Calculated properties

1. In2Si2O7 (C2/m), -1.6% uniaxial strain along [001]: HSE06 lattice constant a 6.664 Å, lattice constant b 8.710 Å, lattice constant c 4.642 Å, density 5.028 g/cm³, mean distance to the nearest neighbour 1.713 Å, shortest distance from Si to its first shell of neighbours 1.608 Å [measured: In2Si2O7 (C2/m): a = 6.626, b = 8.604, c = 4.707 Å (single crystal, 300 K, single-crystal X-ray diffraction, on the paper's own axes); unstrained In2Si2O7 (C2/m): density = 5112 kg/m³]
2. Cu<sub>2</sub>NiAl<sub>3</sub> (P4/mmm, tetragonal): r²SCAN (remark: doubtful: the k-mesh, or the interpolation on it, may be too coarse) lattice constant a 2.902 Å, lattice constant c 8.875 Å, mean distance from Ni to its 8 nearest neighbours 2.476 Å
3. Al<sub>3</sub>BP<sub>3</sub>Sb (P3m1, trigonal): PBEsol lattice constant a 3.777 Å, lattice constant c 12.89 Å, density 3.194 g/cm³, mean distance to the nearest neighbour 2.309 Å, shortest distance from P to its first shell of neighbours 2.245 Å, longest distance from P to its first shell of neighbours 2.380 Å
4. MgIr<sub>2</sub>Sn<sub>2</sub> (P-3m1, trigonal): r²SCAN lattice constant a 4.472 Å, lattice constant c 5.428 Å, density 11.41 g/cm³, mean distance to the nearest neighbour 2.688 Å
5. Sc8SnSb5 (I-4): r²SCAN lattice constant a 8.702 Å, lattice constant c 8.681 Å
6. fergusonite CaMoO<sub>4</sub>, Mo-site Sc, 1 out of 4: HSE06 lattice constant a 5.298 Å, lattice constant c 11.46 Å, mean distance from the doped site to its 4 nearest neighbours 2.006 Å, change in volume per atom 2.167 %
7. ordered Mg<sub>0.5</sub>Zn<sub>0.5</sub>O, (001) slab, approx. thickness: 12 Å, orientation: {110} (parent cubic basis): PBEsol lattice constant a 3.008 Å, lattice constant b 4.241 Å, mean distance to the nearest neighbour 2.067 Å, height between the outermost atoms 10.33 Å
8. uraninite (UO<sub>2</sub>): rVV10 lattice constant a 5.484 Å [measured: a = 5.471 Å (fluorite)]
9. CoNi<sub>3</sub> (R-3m, rhombohedral): r²SCAN lattice constant a 2.453 Å, lattice constant c 24.27 Å, density 9.254 g/cm³, mean distance to the nearest neighbour 2.453 Å, shortest distance from Co to its first shell of neighbours 2.453 Å, longest distance from Co to its first shell of neighbours 2.465 Å
10. IrRh<sub>2</sub>Ga<sub>3</sub> (P4/mmm, tetragonal): r²SCAN lattice constant a 3.009 Å, lattice constant c 9.043 Å, density 12.32 g/cm³, mean distance to the nearest neighbour 2.602 Å, mean distance from Ga to its 8 nearest neighbours 2.607 Å
11. Be<sub>2</sub>C (Fm-3m, cubic): OFR2 lattice constant a 4.345 Å [measured: a = 4.34 Å (CaF2 type)]
12. CsLiSnCl<sub>6</sub> (P312, trigonal): HSE06 lattice constant a 6.609 Å, lattice constant c 7.817 Å, density 2.647 g/cm³, mean distance to the nearest neighbour 2.582 Å, mean distance from Cl to its 2 nearest neighbours 2.522 Å
13. MnCo<sub>3</sub>Se<sub>4</sub> (P-43m, cubic), Mn-site Cu, 1 out of 4: PBEsol lattice constant a 5.170 Å, mean distance from the doped site to its 10 nearest neighbours 2.481 Å, change in volume per atom -1.299 %
14. Ag<sub>9</sub>Cu (C2/m, monoclinic): r²SCAN lattice constant a 20.28 Å, lattice constant b 2.865 Å, lattice constant c 5.831 Å, density 10.24 g/cm³, mean distance to the nearest neighbour 2.815 Å, β of the conventional cell 98.30 °
15. rock-salt MgS (Fm-3m): r2SCAN+D3 lattice constant a 5.170 Å [measured: a = 5.2 Å (cubic, 298 K)]
16. rhombohedral CoPtNiSi3 (R3m): r²SCAN lattice constant a 3.720 Å, lattice constant c 20.24 Å, density 8.152 g/cm³, mean distance to the nearest neighbour 2.307 Å, mean distance from Pt to its 10 nearest neighbours 2.632 Å
17. ordered GaSc<sub>0.5</sub>Al<sub>1.5</sub>N<sub>2</sub>P (Cm, monoclinic), -1% isotropic strain within the (001) plane: HSE06 lattice constant a 17.51 Å, lattice constant b 3.425 Å, lattice constant c 5.656 Å, density 3.752 g/cm³, mean distance to the nearest neighbour 1.995 Å, shortest distance from Sc to its first shell of neighbours 2.057 Å
18. half-Heusler HfPdSn (F-43m, cubic), P = 1.5 GPa: r²SCAN lattice constant a 6.296 Å, density 10.74 g/cm³, mean distance to the nearest neighbour 2.726 Å, shortest distance from Pd to its first shell of neighbours 2.726 Å, longest distance from Pd to its first shell of neighbours 2.726 Å, change in volume -1.062 % [measured: HfPdSn (F-43m) at ambient pressure: a = 6.299 Å (diffraction)]
19. C<sub>14</sub>H<sub>14</sub>N<sub>4</sub>O<sub>6</sub> (P-1, triclinic), under uniaxial strain of -2.4% in the [010] direction: HSE06+D3 lattice constant a 3.823 Å, lattice constant b 7.248 Å, lattice constant c 12.41 Å, density 1.634 g/cm³, mean distance to the nearest neighbour 1.134 Å, shortest distance from O to its first shell of neighbours 1.240 Å [measured: C14H14N4O6 (P-1): a = 3.671, b = 7.603, c = 12.478 Å (single crystal, 100 K, single-crystal X-ray diffraction, on the paper's own axes)]
20. ordered Ga<sub>0.125</sub>Al<sub>0.875</sub>P<sub>0.875</sub>As<sub>0.125</sub> (Cm, monoclinic): r²SCAN lattice constant a 25.50 Å, lattice constant b 3.890 Å, lattice constant c 6.735 Å
21. YNiC<sub>2</sub> (Amm2, orthorhombic): HSEsol lattice constant a 3.552 Å, lattice constant b 4.445 Å, lattice constant c 5.942 Å [measured: a = 3.572, b = 4.507, c = 6.032 Å (single crystal, 320 K, single-crystal X-ray diffraction, on the paper's own axes)]
22. Co<sub>4</sub>GaGe<sub>3</sub> (R3, rhombohedral), Co-site Ni (next to 6 Co, 1 Ga and 6 Ge), 1 out of 16: PBEsol lattice constant a 6.434 Å, lattice constant c 7.996 Å, mean distance from the doped site to its 13 nearest neighbours 2.618 Å, change in volume per atom 0.148 %
23. ZnAlAsS (R3m, rhombohedral), -1.2% isotropic strain within the (0001) plane: r²SCAN lattice constant a 3.883 Å, lattice constant c 19.18 Å, density 3.964 g/cm³, mean distance to the nearest neighbour 2.348 Å, shortest distance from S to its first shell of neighbours 2.303 Å, longest distance from S to its first shell of neighbours 2.394 Å
24. zinc-blende CdTe (F-43m), Pd substituting for Cd, 1 in 16: r²SCAN lattice constant a 6.519 Å, mean distance from the doped site to its 4 nearest neighbours 2.650 Å, change in volume per atom -1.721 %
25. MnCoPtAl (F-43m, cubic): PBEsol lattice constant a 5.911 Å, density 10.80 g/cm³, mean distance to the nearest neighbour 2.560 Å, shortest distance from Al to its first shell of neighbours 2.560 Å, longest distance from Al to its first shell of neighbours 2.560 Å
26. InAl<sub>2</sub>N<sub>3</sub> (P3m1, trigonal): r²SCAN lattice constant a 3.238 Å, lattice constant c 15.93 Å, density 4.840 g/cm³, mean distance to the nearest neighbour 1.920 Å, shortest distance from In to its first shell of neighbours 2.076 Å, longest distance from In to its first shell of neighbours 2.188 Å
27. C14 TiCr<sub>2</sub> (P6<sub>3</sub>/mmc, hexagonal), P = 6 GPa: r²SCAN lattice constant a 4.814 Å, lattice constant c 7.709 Å, density 6.519 g/cm³, mean distance to the nearest neighbour 2.496 Å, shortest distance from Cr to its first shell of neighbours 2.359 Å, longest distance from Cr to its first shell of neighbours 2.816 Å [measured: TiCr2 (MgZn2 type (C14), P63/mmc) at ambient pressure: a = 4.932, c = 7.961 Å (high-temperature phase)]
28. SnPb<sub>7</sub>Se<sub>4</sub>Te<sub>4</sub> (Pm, monoclinic), -0.8% isotropic strain within the (010) plane: r2SCAN+rVV10 lattice constant a 8.851 Å, lattice constant b 4.480 Å, lattice constant c 13.26 Å, density 8.007 g/cm³, mean distance to the nearest neighbour 3.079 Å, shortest distance from Sn to its first shell of neighbours 2.980 Å
29. ZrGeTe<sub>4</sub> (Cmc2<sub>1</sub>, orthorhombic): PBE lattice constant a 4.027 Å, lattice constant b 17.236 Å, lattice constant c 11.133 Å [measured: a = 3.979, b = 15.93, c = 10.996 Å (150 K, diffraction, on the paper's own axes)]
30. Ni<sub>6</sub>SiSb (P4/mmm, tetragonal), Sb-site Ge, 1 out of 4: r²SCAN lattice constant a 3.568 Å, lattice constant c 7.096 Å, mean distance from the doped site to its 12 nearest neighbours 2.531 Å, change in volume per atom -1.694 %
31. ordered CsPbCl<sub>2.5</sub>Br<sub>0.5</sub> (Amm2, orthorhombic): r²SCAN lattice constant a 5.745 Å, lattice constant b 11.44 Å, lattice constant c 11.15 Å, density 4.249 g/cm³, mean distance to the nearest neighbour 3.013 Å, mean distance from Cl to its 2 nearest neighbours 2.865 Å
32. AgInSe2 (R-3m), +0.75% uniaxial strain along [1-100]: r²SCAN lattice constant a 3.984 Å, lattice constant c 19.84 Å, density 6.986 g/cm³, mean distance to the nearest neighbour 2.803 Å, shortest distance from Se to its first shell of neighbours 2.782 Å, longest distance from Se to its first shell of neighbours 2.873 Å [measured: AgInSe2 (α-NaFeO2 type, R-3m): a = 3.947, c = 19.884 Å (300 K, metastable high-pressure phase at 1 bar); unstrained AgInSe2 (chalcopyrite, I-42d): density = 5.81 g/cm³ (X-ray)]